tetragonal CaZn₂Si₂ [I4/mmm, no. 139] | PET-OMAD, quasi-harmonic to first order, on a structure that the potential relaxed and DFT didn't | MLIP-predicted CLTE at T = 300 K, averaged over the three axes 19.1 ×10⁻⁶ K⁻¹ | mean Grüneisen constant at 300 K using a machine-learned force field 1.93 | thermal pressure coefficient at 300 K from a machine-learning potential 4.17 MPa/K | MLIP-predicted coefficient of thermal expansion α_a at 300 K 10.6 ×10⁻⁶ K⁻¹ | b-axis CTE at 300 K (ML potential) 10.6 ×10⁻⁶ K⁻¹ | linear thermal expansion coefficient α_c at 300 K calculated with a machine learning interatomic potential 36.2 ×10⁻⁶ K⁻¹
trigonal Zn₈I₂O₁₅ [P3̄1m, no. 162] | a learned potential, quasi-harmonic to first order, on a structure that the potential relaxed and DFT didn't | MLIP-predicted CLTE at T = 300 K, averaged over the three axes 11.2 ×10⁻⁶ K⁻¹ | average coefficient of linear thermal expansion between 300 and 1000 K from a machine-learned interatomic potential 12.7 ×10⁻⁶ K⁻¹ | mean Grüneisen constant at 300 K using a machine-learned force field 1.62 | thermal pressure coefficient at 300 K from a machine-learning potential 4.92 MPa/K | MLIP-predicted coefficient of thermal expansion α_a at 300 K 12.7 ×10⁻⁶ K⁻¹ | b-axis CTE at 300 K (ML potential) 12.7 ×10⁻⁶ K⁻¹
skutterudite BaPt₄Ge₁₂ | a learned potential, quasi-harmonic to first order, on a structure that the potential relaxed and DFT didn't | MLIP-predicted CLTE at T = 300 K, averaged over the three axes 9.5 ×10⁻⁶ K⁻¹ | average coefficient of linear thermal expansion between 300 and 1000 K from a machine-learned interatomic potential 9.9 ×10⁻⁶ K⁻¹ | mean Grüneisen constant at 300 K using a machine-learned force field 1.57 | thermal pressure coefficient at 300 K from a machine-learning potential 3.25 MPa/K | MLIP-predicted coefficient of thermal expansion α_a at 300 K 9.5 ×10⁻⁶ K⁻¹ | b-axis CTE at 300 K (ML potential) 9.5 ×10⁻⁶ K⁻¹
La4Ir3 [I-43d] | a learned potential, quasi-harmonic to first order, on a structure that the potential relaxed and DFT didn't | MLIP-predicted CLTE at T = 300 K, averaged over the three axes 9.7 ×10⁻⁶ K⁻¹ | average coefficient of linear thermal expansion between 300 and 1000 K from a machine-learned interatomic potential 9.8 ×10⁻⁶ K⁻¹ | mean Grüneisen constant at 300 K using a machine-learned force field 1.48 | thermal pressure coefficient at 300 K from a machine-learning potential 2.37 MPa/K | MLIP-predicted coefficient of thermal expansion α_a at 300 K 9.7 ×10⁻⁶ K⁻¹ | b-axis CTE at 300 K (ML potential) 9.7 ×10⁻⁶ K⁻¹
monoclinic Tm₂Hg₄Zn₃ [C2/m, no. 12] | a learned potential, quasi-harmonic to first order, on a structure that the potential relaxed and DFT didn't | MLIP-predicted CLTE at T = 300 K, averaged over the three axes 18.8 ×10⁻⁶ K⁻¹ | mean Grüneisen constant at 300 K using a machine-learned force field 2.08 | thermal pressure coefficient at 300 K from a machine-learning potential 4.28 MPa/K
rhombohedral Pd₃Pb₂S₂ [R3̄m, no. 166] | PET-OMAD, quasi-harmonic to first order (on a structure that the potential relaxed and DFT didn't) | MLIP-predicted CLTE at T = 300 K, averaged over the three axes 15.4 ×10⁻⁶ K⁻¹ | MLIP-predicted coefficient of thermal expansion α_a at 300 K -2.2 ×10⁻⁶ K⁻¹ | b-axis CTE at 300 K (ML potential) -2.2 ×10⁻⁶ K⁻¹ | linear thermal expansion coefficient α_c at 300 K calculated with a machine learning interatomic potential 50.6 ×10⁻⁶ K⁻¹
orthorhombic Mo₂GaB₂ [Cmmm, no. 65] | a learned potential, quasi-harmonic to first order, on a structure that the potential relaxed and DFT didn't | MLIP-predicted CLTE at T = 300 K, averaged over the three axes 7.7 ×10⁻⁶ K⁻¹ | average coefficient of linear thermal expansion between 300 and 1000 K from a machine-learned interatomic potential 8.7 ×10⁻⁶ K⁻¹ | mean Grüneisen constant at 300 K using a machine-learned force field 1.85 | thermal pressure coefficient at 300 K from a machine-learning potential 5.40 MPa/K | MLIP-predicted coefficient of thermal expansion α_a at 300 K 4.3 ×10⁻⁶ K⁻¹ | b-axis CTE at 300 K (ML potential) 12.8 ×10⁻⁶ K⁻¹
cubic ScNi₂Pb [Fm3̄m, no. 225] | PET-OMAD, quasi-harmonic to first order (on a structure that the potential relaxed and DFT didn't) | MLIP-predicted CLTE at T = 300 K, averaged over the three axes 18.3 ×10⁻⁶ K⁻¹ | mean Grüneisen constant at 300 K using a machine-learned force field 2.59 | MLIP-predicted coefficient of thermal expansion α_a at 300 K 18.3 ×10⁻⁶ K⁻¹ | b-axis CTE at 300 K (ML potential) 18.3 ×10⁻⁶ K⁻¹ | linear thermal expansion coefficient α_c at 300 K calculated with a machine learning interatomic potential 18.3 ×10⁻⁶ K⁻¹
trigonal RbSr₂LuSi₂O₈ [P3̄, no. 147] | a learned potential, quasi-harmonic to first order, on a structure that the potential relaxed and DFT didn't | MLIP-predicted CLTE at T = 300 K, averaged over the three axes 8.7 ×10⁻⁶ K⁻¹ | average coefficient of linear thermal expansion between 300 and 1000 K from a machine-learned interatomic potential 9.8 ×10⁻⁶ K⁻¹ | mean Grüneisen constant at 300 K using a machine-learned force field 1.18 | thermal pressure coefficient at 300 K from a machine-learning potential 2.56 MPa/K | MLIP-predicted coefficient of thermal expansion α_a at 300 K 6.2 ×10⁻⁶ K⁻¹ | b-axis CTE at 300 K (ML potential) 6.2 ×10⁻⁶ K⁻¹
monoclinic Li₂NiMnO₄ [P2/m, no. 10] | a learned potential, quasi-harmonic to first order, on a structure that the potential relaxed and DFT didn't | MLIP-predicted CLTE at T = 300 K, averaged over the three axes 15.2 ×10⁻⁶ K⁻¹ | average coefficient of linear thermal expansion between 300 and 1000 K from a machine-learned interatomic potential 17.8 ×10⁻⁶ K⁻¹ | mean Grüneisen constant at 300 K using a machine-learned force field 1.62 | thermal pressure coefficient at 300 K from a machine-learning potential 5.88 MPa/K
LiInS2 [Pmc21] | PET-OMAD, quasi-harmonic to first order (on a structure that the potential relaxed and DFT didn't) | MLIP-predicted CLTE at T = 300 K, averaged over the three axes 9.2 ×10⁻⁶ K⁻¹ | mean Grüneisen constant at 300 K using a machine-learned force field 0.63 | MLIP-predicted coefficient of thermal expansion α_a at 300 K 2.0 ×10⁻⁶ K⁻¹ | b-axis CTE at 300 K (ML potential) 19.1 ×10⁻⁶ K⁻¹ | linear thermal expansion coefficient α_c at 300 K calculated with a machine learning interatomic potential 6.6 ×10⁻⁶ K⁻¹ [experiment: LiInS2 (orthorhombic wurtzite-type (beta-NaFeO2 type), Pna21): linear thermal expansion coefficient 6.8 10⁻⁶/K (single crystal, along c, 293 K, absolute interferometric dilatometry)]
Ca5Rh6Sb6 [Im-3m] | a learned potential, quasi-harmonic to first order, on a structure that the potential relaxed and DFT didn't | MLIP-predicted CLTE at T = 300 K, averaged over the three axes 11.2 ×10⁻⁶ K⁻¹ | average coefficient of linear thermal expansion between 300 and 1000 K from a machine-learned interatomic potential 11.6 ×10⁻⁶ K⁻¹ | mean Grüneisen constant at 300 K using a machine-learned force field 1.60 | thermal pressure coefficient at 300 K from a machine-learning potential 2.97 MPa/K | MLIP-predicted coefficient of thermal expansion α_a at 300 K 11.2 ×10⁻⁶ K⁻¹ | b-axis CTE at 300 K (ML potential) 11.2 ×10⁻⁶ K⁻¹
DyRhBi [Pnma] | a learned potential, quasi-harmonic to first order, on a structure that the potential relaxed and DFT didn't | MLIP-predicted CLTE at T = 300 K, averaged over the three axes 12.0 ×10⁻⁶ K⁻¹ | average coefficient of linear thermal expansion between 300 and 1000 K from a machine-learned interatomic potential 12.2 ×10⁻⁶ K⁻¹ | mean Grüneisen constant at 300 K using a machine-learned force field 2.05 | thermal pressure coefficient at 300 K from a machine-learning potential 3.79 MPa/K | MLIP-predicted coefficient of thermal expansion α_a at 300 K 15.3 ×10⁻⁶ K⁻¹ | b-axis CTE at 300 K (ML potential) 5.9 ×10⁻⁶ K⁻¹
cubic lithium pertechnetate [Fd3̄m, no. 227] | a learned potential, quasi-harmonic to first order, on a structure that the potential relaxed and DFT didn't | MLIP-predicted CLTE at T = 300 K, averaged over the three axes 17.3 ×10⁻⁶ K⁻¹ | average coefficient of linear thermal expansion between 300 and 1000 K from a machine-learned interatomic potential 19.8 ×10⁻⁶ K⁻¹ | mean Grüneisen constant at 300 K using a machine-learned force field 0.93 | thermal pressure coefficient at 300 K from a machine-learning potential 2.13 MPa/K | MLIP-predicted coefficient of thermal expansion α_a at 300 K 17.3 ×10⁻⁶ K⁻¹ | b-axis CTE at 300 K (ML potential) 17.3 ×10⁻⁶ K⁻¹
orthorhombic ZrCoC₂ [Amm2, no. 38] | a learned potential, quasi-harmonic to first order, on a structure that the potential relaxed and DFT didn't | MLIP-predicted CLTE at T = 300 K, averaged over the three axes 6.7 ×10⁻⁶ K⁻¹ | average coefficient of linear thermal expansion between 300 and 1000 K from a machine-learned interatomic potential 7.9 ×10⁻⁶ K⁻¹ | mean Grüneisen constant at 300 K using a machine-learned force field 1.54 | thermal pressure coefficient at 300 K from a machine-learning potential 4.41 MPa/K | MLIP-predicted coefficient of thermal expansion α_a at 300 K 12.5 ×10⁻⁶ K⁻¹ | b-axis CTE at 300 K (ML potential) 0.6 ×10⁻⁶ K⁻¹
orthorhombic TaIrSi [Pnma, no. 62] | a learned potential, quasi-harmonic to first order, on a structure that the potential relaxed and DFT didn't | MLIP-predicted CLTE at T = 300 K, averaged over the three axes 6.0 ×10⁻⁶ K⁻¹ | average coefficient of linear thermal expansion between 300 and 1000 K from a machine-learned interatomic potential 6.5 ×10⁻⁶ K⁻¹ | mean Grüneisen constant at 300 K using a machine-learned force field 1.92 | thermal pressure coefficient at 300 K from a machine-learning potential 4.84 MPa/K | MLIP-predicted coefficient of thermal expansion α_a at 300 K 3.5 ×10⁻⁶ K⁻¹ | b-axis CTE at 300 K (ML potential) 8.0 ×10⁻⁶ K⁻¹
hexagonal Zr₅CdBi₃ [P6₃/mcm, no. 193] | a learned potential, quasi-harmonic to first order, on a structure that the potential relaxed and DFT didn't | MLIP-predicted CLTE at T = 300 K, averaged over the three axes 10.5 ×10⁻⁶ K⁻¹ | average coefficient of linear thermal expansion between 300 and 1000 K from a machine-learned interatomic potential 10.7 ×10⁻⁶ K⁻¹ | mean Grüneisen constant at 300 K using a machine-learned force field 1.91 | thermal pressure coefficient at 300 K from a machine-learning potential 3.42 MPa/K | MLIP-predicted coefficient of thermal expansion α_a at 300 K 10.9 ×10⁻⁶ K⁻¹ | b-axis CTE at 300 K (ML potential) 10.9 ×10⁻⁶ K⁻¹
hexagonal DyZnSn [P6₃/mmc, no. 194] | a learned potential, quasi-harmonic to first order, on a structure that the potential relaxed and DFT didn't | MLIP-predicted CLTE at T = 300 K, averaged over the three axes 12.1 ×10⁻⁶ K⁻¹ | average coefficient of linear thermal expansion between 300 and 1000 K from a machine-learned interatomic potential 12.4 ×10⁻⁶ K⁻¹ | mean Grüneisen constant at 300 K using a machine-learned force field 1.44 | thermal pressure coefficient at 300 K from a machine-learning potential 2.53 MPa/K | MLIP-predicted coefficient of thermal expansion α_a at 300 K 10.6 ×10⁻⁶ K⁻¹ | b-axis CTE at 300 K (ML potential) 10.6 ×10⁻⁶ K⁻¹
cubic La₃MgO [Pm3̄m, no. 221] | PET-OMat, quasi-harmonic to first order, on a structure that the potential relaxed and DFT didn't | MLIP-predicted CLTE at T = 300 K, averaged over the three axes 12.2 ×10⁻⁶ K⁻¹ | average coefficient of linear thermal expansion between 300 and 1000 K from a machine-learned interatomic potential 12.9 ×10⁻⁶ K⁻¹ | mean Grüneisen constant at 300 K using a machine-learned force field 1.33 | thermal pressure coefficient at 300 K from a machine-learning potential 1.93 MPa/K | MLIP-predicted coefficient of thermal expansion α_a at 300 K 12.2 ×10⁻⁶ K⁻¹ | b-axis CTE at 300 K (ML potential) 12.2 ×10⁻⁶ K⁻¹
hexagonal Laves phase Mg₂Ir₃Si | a learned potential, quasi-harmonic to first order, on a structure that the potential relaxed and DFT didn't | MLIP-predicted CLTE at T = 300 K, averaged over the three axes 10.9 ×10⁻⁶ K⁻¹ | average coefficient of linear thermal expansion between 300 and 1000 K from a machine-learned interatomic potential 11.4 ×10⁻⁶ K⁻¹ | mean Grüneisen constant at 300 K using a machine-learned force field 2.45 | thermal pressure coefficient at 300 K from a machine-learning potential 6.16 MPa/K | MLIP-predicted coefficient of thermal expansion α_a at 300 K 13.7 ×10⁻⁶ K⁻¹ | b-axis CTE at 300 K (ML potential) 13.7 ×10⁻⁶ K⁻¹
Y3Pd4Ag4Sb4 [P-43m] | a learned potential, quasi-harmonic to first order, on a structure that the potential relaxed and DFT didn't | MLIP-predicted CLTE at T = 300 K, averaged over the three axes 13.3 ×10⁻⁶ K⁻¹ | average coefficient of linear thermal expansion between 300 and 1000 K from a machine-learned interatomic potential 13.6 ×10⁻⁶ K⁻¹ | mean Grüneisen constant at 300 K using a machine-learned force field 2.01 | thermal pressure coefficient at 300 K from a machine-learning potential 4.01 MPa/K | MLIP-predicted coefficient of thermal expansion α_a at 300 K 13.3 ×10⁻⁶ K⁻¹ | b-axis CTE at 300 K (ML potential) 13.3 ×10⁻⁶ K⁻¹
hexagonal LuVC₂ [P6₃/mmc, no. 194] | a learned potential, quasi-harmonic to first order, on a structure that the potential relaxed and DFT didn't | MLIP-predicted CLTE at T = 300 K, averaged over the three axes 5.8 ×10⁻⁶ K⁻¹ | average coefficient of linear thermal expansion between 300 and 1000 K from a machine-learned interatomic potential 7.1 ×10⁻⁶ K⁻¹ | mean Grüneisen constant at 300 K using a machine-learned force field 1.32 | thermal pressure coefficient at 300 K from a machine-learning potential 3.49 MPa/K | MLIP-predicted coefficient of thermal expansion α_a at 300 K 5.9 ×10⁻⁶ K⁻¹ | b-axis CTE at 300 K (ML potential) 5.9 ×10⁻⁶ K⁻¹
layered LiCoO2 [R-3m] | a learned potential, quasi-harmonic to first order, on a structure that the potential relaxed and DFT didn't | MLIP-predicted CLTE at T = 300 K, averaged over the three axes 11.2 ×10⁻⁶ K⁻¹ | mean Grüneisen constant at 300 K using a machine-learned force field 1.40 | thermal pressure coefficient at 300 K from a machine-learning potential 5.10 MPa/K | MLIP-predicted coefficient of thermal expansion α_a at 300 K 8.0 ×10⁻⁶ K⁻¹ | b-axis CTE at 300 K (ML potential) 8.0 ×10⁻⁶ K⁻¹ | linear thermal expansion coefficient α_c at 300 K calculated with a machine learning interatomic potential 17.7 ×10⁻⁶ K⁻¹ [experiment: linear thermal expansion coefficient 13 10⁻⁶/K (polycrystal, 95% dense, 323 to 673 K, dilatometry)]
α-ThSi2-type LaSi2 [I41/amd] | PET-MAD, quasi-harmonic to first order (on a structure that the potential relaxed and DFT didn't) | MLIP-predicted CLTE at T = 300 K, averaged over the three axes 16.0 ×10⁻⁶ K⁻¹ | mean Grüneisen constant at 300 K using a machine-learned force field 1.84 | MLIP-predicted coefficient of thermal expansion α_a at 300 K 12.0 ×10⁻⁶ K⁻¹ | b-axis CTE at 300 K (ML potential) 12.0 ×10⁻⁶ K⁻¹ | linear thermal expansion coefficient α_c at 300 K calculated with a machine learning interatomic potential 23.9 ×10⁻⁶ K⁻¹ [experiment: linear thermal expansion coefficient 7.8 10⁻⁶/K (293 to 843 K)]